- Al2Ga8Mg (P-1): r2SCAN CIE L* 96, a* value 0.00, CIELAB yellow-blue coordinate b* -1, C*ab 1
- Ir3Co (Pmmm): r2SCAN d(log moment)/d(log volume) 1.51, bulk modulus −V(∂P/∂V) 318 GPa
- C5H8S2 (P21/c): r²SCAN+rVV10 mean atomic volume 9.7 Å3/atom; vs measured: volume 10.20 Å³/atom (173 K, diffraction)
- HgMgTe2 (Pmn21): HSE06 lowest zone-center optical phonon frequency (negative if imaginary) 11.67 cm-1
- G-phase Al12Mn: SevenNet-l3i5 (machine-learned potential) mean atomic volume 16.1 Å3/atom
- CuSr2AtO6 (I4/m): r²SCAN+U DOS at EF with SOC 0.03 per eV per atom
- Pd6CoCr (P4/mmm): HSE06 (remark: not the ground state; doubtful) formation enthalpy -0.26 eV per atom
- AlGa2Hf (I-4m2): r2SCAN density of states at the Fermi level 0.25 per eV per atom
- Na2Si3O7 (P21/c): r2SCAN elastic tensor component C46 -4.4 GPa
- AlLu3C2F4 (Cm): PBEsol lowest zone-center optical phonon frequency (negative if imaginary) -185.9 cm-1, one-third of the trace of the high-frequency dielectric tensor 5.974, polarization-averaged long-wavelength refractive index 2.444
- ScLaTe2 (R-3m): r²SCAN+rVV10 magnitude of the Sc quadrupole coupling constant 1.18 MHz, Sc NQR frequency ν_NQR (highest line) 0.253 MHz, Te-site Vzz -0.07 ×10²¹ V/m², ηQ(Te) 0.00
- Cu6Ni (C2/m), -0.75% [010] uniaxial strain: r²SCAN+rVV10 mean atomic volume 11.1 Å3/atom
- CoMnCr2 (P4mm): r2SCAN Mn atomic magnetic moment μ(Mn) 3.35 μB, Co atomic magnetic moment μ(Co) 1.36 μB
- CuAlHfS4 (Imma): r2SCAN rms displacement of Cu along the a axis at 298 K 0.105 Å, RMS atomic displacement (Cu, b axis, 298 K) 0.107 Å, rms displacement of Cu along c at 298 K 0.109 Å, rms displacement of Al along the a axis at 298 K 0.085 Å, RMS atomic displacement (Al, b axis, 298 K) 0.092 Å, rms displacement of Al along c at 298 K 0.104 Å
- RuInBa2O6 (Fm-3m): r2SCAN conduction-band effective mass 2.80 m_0
- YSiF7 (P21/c): r2SCAN ΔE_hull 0.0 meV/atom, atomisation energy per atom 5.56 eV per atom, calculated density 3.79 g/cm^3